DFT results

## Ni–Pt–B metallic glass (61 at.% Ni, 22 at.% Pt and 17 at.% B)
r2SCAN meta-GGA results
remark: a learned potential made the glass
harmonic heat capacity (500 K): 0.294 J/(g K)
harmonic heat capacity (600 K): 0.298 J/(g K)

## CaHfS3 (space group Pnma), at 300 K
r2SCAN meta-GGA results
lattice thermal conductivity: 2.4 W/(m K)
isotopically pure lattice thermal conductivity: 2.4 W/(m K)
lattice thermal conductivity in 100 nm grains: 1.7 W/(m K)
lattice thermal diffusivity: 1.4 mm²/s
isochoric heat capacity: 1.74 MJ/(m³ K)
heat capacity weighted anharmonic linewidth percent of frequency: 2.6

## Ta5InS8 (space group C2/m)
r2SCAN meta-GGA results
resistivity times mean free path along worst axis: 81.3 ×10⁻¹⁶ Ω m²

## Mg3Ga4Ge2 (space group P-62m)
r2SCAN meta-GGA results
states at the Fermi level: 0.33 per eV per atom

## Ga5In2N7 (space group R3m)
DFT (PBEsol) results
elastic constant C33: 354.0 GPa
elastic constant C44: 64.70 GPa
Poisson's ratio (Hill average): 0.292
Vickers hardness (empirical estimate): 12.17 GPa
longitudinal speed of sound in a polycrystal: 6.540 km/s
transverse speed of sound in a polycrystal: 3.544 km/s

## Ag3CuO2 (space group R-3m), (10-11) surface, ending in half a plane of Ag over O, from the bulk band edges
HSE06 hybrid DFT results
surface electron affinity: 4.95 eV

## HfSr3O5 (space group P4/mbm)
r²SCAN+rVV10 results
shear modulus: 66 GPa
Young's modulus: 166 GPa

## Tl2Sm2NpS6 (space group C2/m)
r²SCAN+rVV10 shifted to the HSE06 gap results
remark: 4f levels left out
theoretical onset above band gap: 0.40 eV
onset of direct absorption at 10 per μm: 3.39 eV
direct absorption at 589 nm: 0.00 per μm
efficiency of an ideal solar cell 0.5 μm thick by direct absorption: 9.2 %

## InSb2Te (space group C2/m)
r²SCAN+rVV10 results
mean Bader charge (In): 0.58 e
mean Bader charge (Sb): -0.02 e
mean Bader charge (Te): -0.54 e

## Y2Pd3CuGe4 (space group P-4m2)
r2SCAN meta-GGA results
mean Bader charge (Y): 1.78 e
mean Bader charge (Pd): -0.92 e
mean Bader charge (Cu): -0.15 e
mean Bader charge (Ge): -0.17 e

## CuMg3Ca (space group Cmmm)
r2SCAN meta-GGA results
elastic constant (C11): 66.8 GPa
elastic constant (C12): 17.7 GPa
elastic constant (C13): 41.3 GPa
elastic constant (C22): 64.0 GPa
elastic constant (C23): 29.7 GPa
elastic constant (C33): 57.9 GPa

## La2Ni3PdAs4 (space group C222)
DFT (PBEsol) results
density of states within about 0.4 eV of the Fermi level: 0.481 states/eV per atom
highest zone-centre vibration of the computed cell: 246.8 cm⁻¹

## AlZnNi2 (space group Fm-3m)
r2SCAN meta-GGA results
volume: 11.7 Å³/atom

## MoIn2SbO8 (space group Cmmm)
r²SCAN+U shifted to the HSE06 gap results
refractive index at long wavelengths: 2.21
electronic permittivity: 4.88
refractive index at 589 nm: 2.32
birefringence at long wavelengths: 0.254
birefringence at 589 nm: 0.310
Abbe number: 13

## ZnCdSi2P4 (space group I-4), As-for-Si substitution, site 2b at 0 0 0.5, in the growth that favours it most
r²SCAN with HSE06 band edges results
formation energy with Fermi level at valence band top (charge +1): 0.00 eV
formation energy with Fermi level at valence band top (charge 0): 1.59 eV
formation energy with Fermi level at valence band top (charge -1): 3.50 eV

## PtSc6Se5 (space group C2/m)
r2SCAN meta-GGA results
mean Bader charge (Pt): -2.58 e
mean Bader charge (Sc): 1.64 e
mean Bader charge (Se): -1.45 e

## Ni12Fe3Mn (space group P4/mmm)
PET-OMat-S (machine-learned potential) results
remark: without LO-TO splitting
highest zone-center phonon: 283 cm-1

## Sc11Sb3O24 (space group P1)
r2SCAN meta-GGA results
bulk over shear modulus: 2.11
longitudinal sound speed: 7.93 km/s
transverse sound speed: 4.27 km/s
mean sound speed: 4.77 km/s
Debye temperature: 630 K
minimum lattice thermal conductivity: 1.8 W/(m K)

## Al12Ir7La2 (space group P-6)
r2SCAN meta-GGA results
permittivity at 633 nm (ε1): 5.8
permittivity at 633 nm (ε2): 18

## Au3SbS3 (space group R3c), As-for-S substitution
HSE06 hybrid DFT results
transition level above valence band (+1/0): 0.36 eV
transition level below conduction band (+1/0): 1.64 eV
transition level above valence band (0/-1): 0.94 eV
transition level below conduction band (0/-1): 1.07 eV

## LuBaF5 (space group C2/c)
r2SCAN meta-GGA results
mean Bader basin volume (Ba): 22.7 Å³
mean Bader basin volume (Lu): 11.2 Å³
mean Bader basin volume (F): 13.6 Å³

## HoCr6Ge6 (space group Amm2)
r2SCAN meta-GGA results
volume: 15.7 Å³/atom
lab value: HoCr6Ge6 (P6/mmm): volume 14.59 Å³/atom (diffraction)

## AgSc5S8 (space group F-43m)
PET-MAD-S 1.6 (machine-learned potential) results
shear modulus (Hill average): 22.01 GPa
Young's modulus (Hill average): 59.96 GPa
elastic constant C11: 91.30 GPa
elastic constant C12: 62.93 GPa
elastic constant C44: 29.56 GPa
Poisson's ratio (Hill average): 0.362

## Er3LaS6 (space group P21/m)
r2SCAN meta-GGA results
mean longitudinal polar phonon: 37 meV

## orthorhombic Bi2SiO5 (space group Cmc21), N-for-O substitution, site 4a at 0 0.48 0.7, in the growth that favours it most
r²SCAN with HSE06 band edges results
formation energy with Fermi level in mid gap: 3.00 eV

## film of Ir(110) (Fm-3m) on NdRhO3(100) (Pnma)
r²SCAN+rVV10 with HSE06 band edges results
remark: this method failed a lab check: a barrier's change between two metals on one substrate; 4f levels left out
electron barrier: 1.13 eV
hole barrier: 1.13 eV

## Rh3NdC (space group Pm-3m), hole carriers
r²SCAN + SOC results
remark: The undoped crystal's own electrons and holes change the coefficient by 10 μV/K or more up to 10²¹ per cm³ at 300 K, up to 10²¹ at 600 K and up to 10²¹ at 900 K, and the second set's often at heavier doping and lower temperature too. Those values, of which some even have their sign reversed, hang on the overlap, and on giving electrons and holes the same relaxation time. r2SCAN can close a real gap. In the DFT code and without spin-orbit coupling, HSE06 gives these bands no gap
Seebeck coefficient at 900 K (doping 1e+18 per cm³): -13 μV/K
Seebeck coefficient at 900 K (doping 1e+19 per cm³): -13 μV/K
Seebeck coefficient at 900 K (doping 1e+20 per cm³): -12 μV/K
Seebeck coefficient at 900 K (doping 1e+21 per cm³): 1 μV/K

## sapphire (Al2O3), complex formed by an Al-site vacancy and a Ca-for-Al substitution
HSE06 hybrid DFT results
remark: Ca_Al–v_Al(+3) can rearrange into a lower defect; the host may rearrange around Ca_Al–v_Al(+3); Ca_Al–v_Al can rearrange into a lower defect; v_Al(+3) can rearrange into a lower defect; the host may rearrange around v_Al(+3); v_Al can rearrange into a lower defect
binding energy (positive if they attract) (Fermi level at the valence band's top): 0.62 eV

## Ti2In2O7 (space group C2/m)
r2SCAN meta-GGA results
bulk modulus: 142 GPa

## Cd3HgS2Te2 (space group R3m)
PET-OMAD-S (machine-learned potential) results
elastic constant C44: 9.97 GPa
Poisson's ratio (Hill average): 0.370
longitudinal speed of sound in a polycrystal: 3.282 km/s
transverse speed of sound in a polycrystal: 1.491 km/s
elastic Debye temperature: 162.3 K

## Mo3SnS2Te6 (space group P3m1)
MS-PBEl results
density of states within about 0.4 eV of the Fermi level: 0.248 states/eV per atom

## Pd3Nb2Se8 (space group Pbam)
HSE06 hybrid DFT results
theoretical least direct gap: 1.08 eV
theoretical band gap with spin-orbit coupling: 1.01 eV